Simulation summary

Calculations on CsCl-type CuY with DFT (LDA) yield a ΔHf of -0.24 eV per atom. When it is measured, the formation enthalpy is -39 kJ/mol.